DFT results

## ruthenium monoaluminide in Pm-3m, constrained to the NiAl lattice
RPBE results
elastic modulus C44: 171.5 GPa
Poisson's ratio (Voigt–Reuss–Hill average): 0.295
v_L (polycrystal): 7.593 km s⁻¹
shear sound speed (polycrystalline): 4.091 km s⁻¹
Debye temperature derived from elastic moduli: 588.0 K
lab value: unstrained RuAl (Pm-3m): Poisson's ratio = 0.28 (polycrystal, experimental column of Table 8)

## HfRb₃SbS₂ in Cm
r2SCAN+rVV10 results
magnetization M: 0.00 μB/atom

## Ba3PbS4 in Pm-3m
r2SCAN+rVV10 results
heavier-carrier mean m*: 0.31 m_e

## TiScAsSe₂ in R3m
PBE+D3 results
magnetization M: 0.00 μB/atom

## CaHSeI in Pmn21
r2SCAN+rVV10 results
atomic volume: 28.4 Å³/atom

## CsAg3Se2 in C2/m
r2SCAN+rVV10 results
DOS effective mass of electrons m_de: 0.19 m_e
smallest principal value of the conduction-band effective mass tensor: 0.20 m_e
electron effective mass in the heaviest direction: 0.22 m_e
energy of the next band above the CBM at the same k-point, relative to the CBM: 1.31 eV
DOS effective mass m_d* for holes: 2.12 m_e
hole effective mass in the lightest direction: 0.25 m_e

## rock-salt SrS in Fm-3m, at 3 GPa
DFT (r2SCAN) results
atomic volume: 26.2 Å³/atom
lab value: SrS (Fm-3m) at ambient pressure: volume = 27.27 Å³/atom (diffraction)

## cesium pentatitanate in C2/m
DFT (r2SCAN) results
theoretical density: 4.20 g/cc
decomposition energy ΔE_d (compound minus competing phases): -3 meV atom⁻¹
cohesive energy per atom: 6.25 eV/atom

## Sc₂Na₂Si₃O₁₀ in P-1, F-on-O substitution (FO)
the study of a defect (r2SCAN, against HSE06's band edges, with one trapped carrier's self-interaction removed) results
mid-gap defect formation energy in the most favourable chemical-potential limit: 0.09 eV

## LiZnCrF6 in P42nm
r2SCAN+U results
remark: the magnetic order is undecided
highest magnetic moment on any atom: 2.42 μ_B
saturation magnetic polarisation J_s: 0.36 T
energy change from FM to the most stable non-FM ordering: 0.0 meV per magnetic atom

## hexagonal yttrium disilicide
DFT (PBEsol) results
atomic volume: 18.6 Å³/atom
lab value: volume = 17.53 Å³/atom (diffraction)

## RaNbO3 in Pm-3m
DFT (r2SCAN) results
resistivity ρ at 300 K: 11.9 micro-ohm cm

## wurtzite carborundum, neutral Si vacancy (VSi), 36-atom supercell, C-rich conditions
PBEsol+D3(BJ) results
remark: doubtful
defect formation enthalpy ΔH_f: 7.75 eV

## CrAlBeO₄ in C2/m
DFT (PBE) results
formation energy per atom: -2.51 eV/atom

## GaBNAs in P-6m2
PBE+D3(BJ) results
lowest optical-branch frequency at the BZ center (negative for an imaginary mode): 34.18 1/cm

## ThCr2Si2-type Rh₂BaAs₂
DFT (r2SCAN) results
theoretical density: 7.66 g/cc
decomposition energy ΔE_d (compound minus competing phases): -100 meV atom⁻¹
cohesive energy per atom: 4.66 eV/atom
total density of states (TDOS) at E_F: 0.65 per eV per atom

## VMnKO₄ in R3c
r2SCAN+U results
atomic volume: 17.5 Å³/atom
lab value: VMnKO4 (P21/c): volume = 14.10 Å³/atom (293 K, diffraction)

## AgNaO in I4/mmm
DFT (r2SCAN) results
electronic contribution to the dielectric constant from r2SCAN: 4.34

## Os₂W₂LaB₄ in P-4
DFT (PBE) results
theoretical density: 12.68 g/cc
decomposition energy ΔE_d (compound minus competing phases): 124 meV atom⁻¹
cohesive energy per atom: 7.27 eV/atom
total density of states (TDOS) at E_F: 0.58 per eV per atom

## Ta₅Si₃C Nowotny phase
DFT (r2SCAN) results
theoretical density: 12.78 g/cc
decomposition energy ΔE_d (compound minus competing phases): 1 meV atom⁻¹
cohesive energy per atom: 7.46 eV/atom
total density of states (TDOS) at E_F: 0.43 per eV per atom

## NaSrCo2F7 in Imma
DFT (r2SCAN) results
atomic volume: 13.3 Å³/atom

## Lu2PtS4 in Cmmm
DFT (r2SCAN) results
atomic volume: 21.0 Å³/atom

## Co₃NaO₆ in Cm
r2SCAN+rVV10 results
shear modulus of elasticity: 39 GPa
Young's modulus of elasticity: 101 GPa

## MnMo2N3 in P63/mcm
DFT (r2SCAN) results
theoretical density: 7.95 g/cc
cohesive energy per atom: 5.28 eV/atom
total density of states (TDOS) at E_F: 0.28 per eV per atom

## Al₃O₄F in R-3
r2SCAN+rVV10 results
theoretical density: 3.82 g/cc
decomposition energy ΔE_d (compound minus competing phases): 27 meV atom⁻¹
cohesive energy per atom: 6.37 eV/atom

## SrCu2Ge2 in I4/mmm
DFT (r2SCAN) results
r2SCAN square-wire resistivity ρ (w = 8 nm, T = 300 K): 18.1 micro-ohm cm

## ReNCl5 in P-1
r2SCAN+rVV10 results
theoretical density: 3.96 g/cc
cohesive energy per atom: 3.45 eV/atom

## CrNiKF₆ in F-43m
r2SCAN+U results
theoretical density: 3.63 g/cc
decomposition energy ΔE_d (compound minus competing phases): 16 meV atom⁻¹

## bismuth(III) chloride in Cmcm
DFT (r2SCAN) results
formation energy per atom: -1.14 eV/atom
lab value: BiCl3 (phase not stated): formation enthalpy = -379.1 kJ/mol (298 K)

## molybdenum monophosphide in P6₃/mmc
rev-vdW-DF2 results
DOS near E_F (about ±0.2 eV): 0.428 states/eV per atom
mean Fermi velocity ⟨v_F⟩: 5.990 10⁵ m/s

## CsCl-type cobalt monoaluminide
PET-MAD-S 1.6 (machine-learned potential) results
atomic volume: 11.2 Å³/atom

## Bi₂Ni₂ScY in P-4m2
PET-OMAD-S (machine-learned potential) results
isotropic shear modulus μ (Hill approximation): 54.21 GPa
VRH-averaged elastic modulus E: 134.8 GPa
Γ-point frequency of the computational cell's topmost phonon branch: 213.0 1/cm
enthalpy of mixing ΔH_mix from the F-43m end members YNiBi and ScNiBi: 13.72 meV atom⁻¹
Poisson's ratio (Voigt–Reuss–Hill average): 0.243
v_L (polycrystal): 4.225 km s⁻¹